Computed values

MgSc3N [No. 221] was studied in DFT (r2SCAN), where its highest phonon frequency equals 460 cm-1, its mean phonon frequency equals 248 cm-1, its Debye temperature of the mean phonon frequency equals 476 K, its widest phonon gap equals 26 cm-1, its zero point energy equals 46.2 meV/atom and its isochoric specific heat at 298 K equals 0.632 J/(g K).
Within DFT (r2SCAN), CdNi4Dy [No. 216] is found to have a highest phonon frequency of 299 cm-1, a mean phonon frequency of 162 cm-1, a Debye temperature of the mean phonon frequency of 312 K, a widest phonon gap of 12 cm-1, a zero point energy of 30.2 meV/atom and an isochoric specific heat at 298 K of 0.278 J/(g K).
Within r2SCAN+U, RuCoBaO6 [No. 149] is found to have a highest phonon frequency of 725 cm-1, a mean phonon frequency of 373 cm-1, a Debye temperature of the mean phonon frequency of 716 K, a widest phonon gap of 68 cm-1, a zero point energy of 69.4 meV/atom and an isochoric specific heat at 298 K of 0.424 J/(g K).
Within r2SCAN+rVV10, MnBiSe3 [No. 11] is found to have a highest phonon frequency of 248 cm-1, a mean phonon frequency of 119 cm-1, a Debye temperature of the mean phonon frequency of 228 K, a widest phonon gap of 32 cm-1, a zero point energy of 22.1 meV/atom and an isochoric specific heat at 298 K of 0.241 J/(g K).
LiMoO6P [No. 14] was studied in DFT (r2SCAN), where its highest phonon frequency equals 1151 cm-1, its highest longitudinal phonon frequency at gamma equals 1143 cm-1, its mean phonon frequency equals 470 cm-1, its Debye temperature of the mean phonon frequency equals 902 K, its widest phonon gap equals 207 cm-1 and its zero point energy equals 87.4 meV/atom.
Mg2BN2Cl [Pbca] was studied in DFT (r2SCAN), where its highest phonon frequency equals 1819 cm-1, its highest longitudinal phonon frequency at gamma equals 1819 cm-1, its mean phonon frequency equals 447 cm-1, its Debye temperature of the mean phonon frequency equals 858 K, its widest phonon gap equals 672 cm-1 and its zero point energy equals 83.2 meV/atom.
Within r2SCAN+U, Na3NiF6 (sodium hexafluoronickelate(III)) [No. 14] is found to have a highest phonon frequency of 567 cm-1, a highest longitudinal phonon frequency at gamma of 567 cm-1, a mean phonon frequency of 254 cm-1, a Debye temperature of the mean phonon frequency of 487 K, a widest phonon gap of 36 cm-1 and a zero point energy of 47.2 meV/atom.
double perovskite IrCeSr2O6 was studied in DFT (r2SCAN) (remark: may be too low, without LO-TO splitting), where its highest phonon frequency equals 703 cm-1.
Within DFT (r2SCAN), InAgSiS4 [No. 82] is found to have a highest phonon frequency of 552 cm-1, a highest longitudinal phonon frequency at gamma of 552 cm-1, a mean phonon frequency of 228 cm-1, a Debye temperature of the mean phonon frequency of 438 K, a widest phonon gap of 59 cm-1 and a zero point energy of 42.5 meV/atom.
Within DFT (r2SCAN), PrPS [No. 62] is found to have a highest phonon frequency of 436 cm-1, a mean phonon frequency of 207 cm-1, a Debye temperature of the mean phonon frequency of 397 K, a widest phonon gap of 53 cm-1, a zero point energy of 38.5 meV/atom and an isochoric specific heat at 298 K of 0.333 J/(g K).
FeTa2B2 [No. 127] was studied in DFT (r2SCAN), where its highest phonon frequency equals 746 cm-1, its mean phonon frequency equals 345 cm-1, its Debye temperature of the mean phonon frequency equals 661 K, its widest phonon gap equals 196 cm-1, its zero point energy equals 64.1 meV/atom and its isochoric specific heat at 298 K equals 0.220 J/(g K).
epsilon-FeSi [P213] was studied in DFT (r2SCAN), where its highest phonon frequency equals 463 cm-1, its mean phonon frequency equals 287 cm-1, its Debye temperature of the mean phonon frequency equals 551 K, its widest phonon gap equals 29 cm-1, its zero point energy equals 53.4 meV/atom and its isochoric specific heat at 298 K equals 0.502 J/(g K). Experiment gives it a Debye temperature of 680 K (single crystal, from elastic constants, from measured low-temperature elastic constants).
Within r2SCAN+rVV10, tetragonal TlSe [I4/mcm] (remark: may be too low, without LO-TO splitting) is found to have a highest phonon frequency of 197 cm-1.
Cr4LaSe8 [No. 166] was studied in DFT (r2SCAN), where its highest phonon frequency equals 281 cm-1, its mean phonon frequency equals 155 cm-1, its Debye temperature of the mean phonon frequency equals 297 K, its widest phonon gap equals 10 cm-1, its zero point energy equals 28.8 meV/atom and its isochoric specific heat at 298 K equals 0.314 J/(g K).
Within DFT (r2SCAN), NaPF6·H2O [No. 52] (remark: has imaginary modes) is found to have a highest phonon frequency of 3798 cm-1 and a highest longitudinal phonon frequency at gamma of 3798 cm-1.
Cu2Mg2Ca3P4 [No. 164] was studied in DFT (r2SCAN), where its highest phonon frequency equals 396 cm-1, its highest longitudinal phonon frequency at gamma equals 389 cm-1, its mean phonon frequency equals 213 cm-1, its Debye temperature of the mean phonon frequency equals 408 K, its widest phonon gap equals 0 cm-1 and its zero point energy equals 39.5 meV/atom.
Within r2SCAN+U, Fe2Li3Na3F12 [No. 230] is found to have a highest phonon frequency of 625 cm-1, a highest longitudinal phonon frequency at gamma of 623 cm-1, a mean phonon frequency of 290 cm-1, a Debye temperature of the mean phonon frequency of 557 K, a widest phonon gap of 32 cm-1 and a zero point energy of 54.0 meV/atom.
Within r2SCAN+rVV10, Ag2CuSbSe4 [I-42m] (remark: may be too low, without LO-TO splitting) is found to have a highest phonon frequency of 224 cm-1.
Within r2SCAN+rVV10, stannite SnCdAg2S4 is found to have a highest phonon frequency of 359 cm-1, a highest longitudinal phonon frequency at gamma of 357 cm-1, a mean phonon frequency of 170 cm-1, a Debye temperature of the mean phonon frequency of 327 K, a widest phonon gap of 66 cm-1 and a zero point energy of 31.7 meV/atom.
Rh3BiO6 [No. 65] was studied in DFT (r2SCAN) (remark: may be too low, without LO-TO splitting), where its highest phonon frequency equals 683 cm-1.
Zn3Hf3N [No. 227] was studied in DFT (r2SCAN), where its highest phonon frequency equals 566 cm-1, its mean phonon frequency equals 192 cm-1, its Debye temperature of the mean phonon frequency equals 368 K, its widest phonon gap equals 230 cm-1, its zero point energy equals 35.7 meV/atom and its isochoric specific heat at 298 K equals 0.214 J/(g K).
Within r2SCAN+rVV10, Cs2LiScI6 [P-3m1] is found to have a highest phonon frequency of 306 cm-1, a highest longitudinal phonon frequency at gamma of 306 cm-1, a mean phonon frequency of 91 cm-1, a Debye temperature of the mean phonon frequency of 174 K, a widest phonon gap of 32 cm-1 and a zero point energy of 16.9 meV/atom.
Within DFT (r2SCAN), Mg2Na2AsP [No. 99] is found to have a highest phonon frequency of 365 cm-1, a highest longitudinal phonon frequency at gamma of 357 cm-1, a mean phonon frequency of 187 cm-1, a Debye temperature of the mean phonon frequency of 359 K, a widest phonon gap of 0 cm-1 and a zero point energy of 34.8 meV/atom.
HfS2 [Fd-3m] was studied in DFT (r2SCAN), where its highest phonon frequency equals 336 cm-1, its mean phonon frequency equals 210 cm-1, its Debye temperature of the mean phonon frequency equals 402 K, its widest phonon gap equals 21 cm-1, its zero point energy equals 39.0 meV/atom and its isochoric specific heat at 298 K equals 0.279 J/(g K).